Calculated properties

crystal & symmetry & case & theory & remark & result & experiment \\
\hline
TiV14Cr & Cmmm & - & DFT (r2SCAN) & - & mean Bader charge (Ti) 0.82 e; mean Bader charge (V) -0.01 e; mean Bader charge (Cr) -0.68 e & - \\
tetragonal Al$_{4}$FeMn & P4/mmm, No. 123 & - & PET-OMat-S (machine-learned potential) & - & formation energy -0.31 eV/atom & - \\
Cd5S2Se3 & I-4m2 & (100) surface, 6.3 Å film & hybrid DFT (HSE06) & - & computed band gap 2.37 eV & - \\
monoclinic GaAcLi$_{2}$Se$_{3}$S & Cm, No. 8 & - & r2SCAN+D3(BJ)-ATM+SOC & - & volume 22.9 Å³/atom & - \\
tetragonal RhNbBaAs$_{2}$ & I$\bar{4}$m2, No. 119 & - & DFT (r2SCAN) & - & bulk modulus 76 GPa & - \\
beta-PbAlO$_{4}$B & - & - & r2SCAN shifted to the HSE06 gap & - & refractive index at 589 nm (along a) 1.95; refractive index at 589 nm (along b) 2.05; refractive index at 589 nm (along c) 2.03 & - \\
Nb2Pt9Ag & P4/mmm & - & DFT (r2SCAN) & - & states at Fermi level with spin-orbit coupling 0.45 per eV per atom & - \\
tetragonal CrCuTeO$_{6}$ & P4$_{2}$nm, No. 102 & - & DFT (r2SCAN) & - & magnetisation 0.13 T; spin polarisation at Fermi level 100 % & - \\
hexagonal Ca$_{3}$Sr$_{3}$As$_{4}$P$_{2}$ & P$\bar{6}$2m, No. 189 & T = 600 K & r2SCAN+rVV10 & - & lattice thermal conductivity within one 100 nm grain (a) 1.3 W/(m K); lattice thermal conductivity within one 100 nm grain (b) 1.3 W/(m K); lattice thermal conductivity within one 100 nm grain (c) 1.4 W/(m K) & - \\
MgRh4Sn6 & I-42m & - & DFT (r2SCAN) & - & colour CIELAB (L*) 74; colour CIELAB (a*) -2; colour CIELAB (b*) -2; colour CIELAB (C*) 3 & - \\
C2H7AgN6O & P21/c & - & r2SCAN+rVV10 & - & field gradient Vzz (Ag) -20.7 ×10²¹ V/m²; field gradient's asymmetry (Ag) 0.60; field gradient Vzz (O) -13.4 ×10²¹ V/m²; field gradient's asymmetry (O) 0.85; quadrupole coupling size (O) 8.28 MHz; highest NQR line (O) 2.24 MHz & - \\
Na8Si7O18 & R-3m & O vacancy, site 18h at 0.08 0.92 0.09 & r2SCAN with HSE06 band edges & The perfect crystal gains by a distortion that a defect or a carrier set off in another calculation, so it is probably unstable at 0 K, and these numbers are for the undistorted form & unpaired electrons (charge +2) 0.00; unpaired electrons (charge +1) 1; unpaired electrons (charge 0) 0.00; unpaired electrons (charge -1) 1 & - \\
orthorhombic CuYGdO$_{4}$ & Cmcm, No. 63 & - & HISS & - & largest spin moment on one atom 6.920 μB & - \\
rhombohedral ordered ZnSe$_{0.25}$S$_{0.75}$ & R3m, No. 160 & interstitial hydrogen atom & r2SCAN with HSE06 band edges & - & transition level above valence band (+1/-1) 1.67 eV; transition level below conduction band (+1/-1) 1.05 eV & - \\
Fe$_{8}$Ni$_{75}$Y$_{17}$ glass & - & - & DFT (r2SCAN) & a learned potential made the glass & density 7.805 g/cm³; formation energy -0.129 eV/atom & - \\
trigonal Cu$_{7}$Pt$_{4}$Rh & P$\bar{3}$m1, No. 164 & - & DFT (r2SCAN) & - & states at the Fermi level per eV per atom of its element (Rh 4d) 1.49; states at the Fermi level per eV per atom of its element (Pt 5d) 0.50; states at the Fermi level per eV per atom of its element (Cu 3d) 0.14 & - \\
triclinic NOF$_{6}$B & P1, No. 1 & - & r2SCAN+rVV10 & - & bulk modulus 22 GPa & - \\
triclinic PdK$_{4}$P$_{2}$S$_{8}$ & P$\bar{1}$, No. 2 & - & r2SCAN+rVV10 & - & elastic constant (C45) 0.8 GPa; elastic constant (C46) 0.7 GPa; elastic constant (C56) -2.6 GPa & - \\
hexagonal beryllium (Be) & P6$_{3}$/mmc, No. 194 & - & DFT (r2SCAN) & - & field gradient Vzz (Be) -0.03 ×10²¹ V/m² & - \\
rhombohedral Be$_{2}$BaK$_{2}$H$_{8}$ & R$\bar{3}$m, No. 166 & - & r2SCAN shifted to the HSE06 gap & - & onset of direct absorption at 1 per μm 5.46 eV; computed onset above band gap 0.33 eV; onset of direct absorption at 10 per μm 5.49 eV; direct absorption at 589 nm 0.00 per μm; efficiency of an ideal solar cell 0.5 μm thick by direct absorption 0.0 % & - \\
tetragonal SnHgAg$_{2}$S$_{4}$ & I$\bar{4}$2m, No. 121 & - & hybrid DFT (HSE06) & - & computed least direct gap 0.95 eV; computed band gap with spin-orbit coupling 0.93 eV; computed least direct gap with spin-orbit coupling 0.93 eV & SnHgAg2S4 (orthorhombic): band gap = 1.45 eV (77 K); SnHgAg2S4 (wurtzite-stannite, Pmn21): band gap = 1.32 eV \\
ScInS2 & R-3m & - & DFT (r2SCAN) & - & computed least direct gap 1.53 eV & - \\
cubic WTi$_{7}$N$_{8}$ & Fm$\bar{3}$m, No. 225 & - & DFT (r2SCAN) & - & colour CIELAB (L*) 92; colour CIELAB (a*) -3; colour CIELAB (b*) 24; colour CIELAB (C*) 24 & - \\
triclinic C$_{11}$H$_{12}$ClFN$_{2}$O$_{2}$ & P$\bar{1}$, No. 2 & - & r2SCAN+rVV10 & - & volume 9.3 Å³/atom & - \\
orthorhombic AgSbS & Pnma, No. 62 & - & r2SCAN + spin-orbit coupling & - & r2SCAN gap with the coupling 0.27 eV & - \\
monoclinic Mn$_{2}$Mg$_{2}$S$_{3}$Se & Cm, No. 8 & +2% strain applied along the [001] axis & MS2 & - & computed band gap 1.95 eV & - \\
BaCuNpSe3 & P21/m & - & r2SCAN+rVV10 & - & energy above hull 0.0 meV/atom; cohesive energy 4.93 eV/atom; density 7.04 g/cm³; formation energy with spin-orbit coupling -1.660 eV/atom & - \\
hexagonal CsHgNO$_{3}$Cl$_{2}$ & P6$_{3}$/mmc, No. 194 & - & hybrid DFT (HSE06) & - & computed least direct gap 4.84 eV; computed band gap with spin-orbit coupling 4.84 eV; computed least direct gap with spin-orbit coupling 4.84 eV & band gap = 3.1 eV \\
hexagonal PdCa$_{2}$Si$_{3}$ & P6/mmm, No. 191 & - & DFT (r2SCAN) & - & nearest neighbours (Si–Si) 2.35 Å; nearest neighbours (Pd–Si) 2.40 Å; nearest neighbours (Ca–Si) 3.16 Å; nearest neighbours (Ca–Pd) 3.18 Å & - \\
monoclinic zinc pyroarsenate (Zn$_{2}$As$_{2}$O$_{7}$) & C2/c, No. 15 & - & DFT (r2SCAN) & - & mean Bader basin volume (Zn) 9.6 Å³; mean Bader basin volume (As) 7.5 Å³; mean Bader basin volume (O) 14.3 Å³ & - \\
monoclinic CrBi$_{2}$Tl$_{3}$Se$_{6}$ & C2/m, No. 12 & - & r2SCAN+rVV10 shifted to the HSE06 gap & - & refractive index at long wavelengths 3.81; electronic permittivity 14.5; refractive index at 589 nm 4.65; birefringence at long wavelengths 0.132; birefringence at 589 nm 0.104; onset of direct absorption at 1 per μm 1.24 eV & - \\
amorphous B–N–H (74 at.% B, 8 at.% N and 18 at.% H, 2.446 g/cc) & - & - & r2SCAN+rVV10 & a learned potential made the glass; the glass is under strong stress & harmonic heat capacity (100 K) 0.144 J/(g K); harmonic heat capacity (150 K) 0.350 J/(g K); harmonic heat capacity (200 K) 0.596 J/(g K); harmonic heat capacity (250 K) 0.846 J/(g K); harmonic heat capacity (300 K) 1.08 J/(g K); harmonic heat capacity (400 K) 1.46 J/(g K) & - \\